rock salt tantalum monocarbide / r2SCAN / volume 11.1 Å³/atom [lab value: volume 11.04 Å³/atom (diffraction)]
TeSe2 (P41212) / r2SCAN+D3(BJ) / volume 30.4 Å³/atom
RbAlSe₂O₈ (P-3m1, no. 164), at 8 GPa / PBEsol / volume 13.4 Å³/atom
In4AlN3As2 (Cm), +1% uniaxial strain along [010] / r2SCAN / volume 18.6 Å³/atom
MgZr3Co8 (R3m) / r2SCAN / volume 13.7 Å³/atom
TiMnFe₄ (F-43m, no. 216) / r2SCAN / volume 12.9 Å³/atom
TaFePd₄ (Cmmm, no. 65) / MACE-MPA-0 (machine-learned potential) / volume 15.1 Å³/atom
Sb₀.₁₂₅Ga₁.₈₇₅O₃ (C2/m, no. 12), chemically disordered alloy / r2SCAN / volume 10.8 Å³/atom
1T-vanadium(IV) telluride, +1.5% biaxial strain in the (0001) plane / rev-vdW-DF2 / volume 25.0 Å³/atom [lab value: unstrained VTe2 (C2/m): volume 24.47 Å³/atom (diffraction)]
NaLa₂TaS₃O₃ (Pc, no. 7) / PBEsol / volume 19.1 Å³/atom
Sn₂Ge₉Si (P3m1, no. 156) / r2SCAN / volume 24.6 Å³/atom
Y₆Ni₂₀P₁₃ (P-6, no. 174) / r2SCAN / volume 13.2 Å³/atom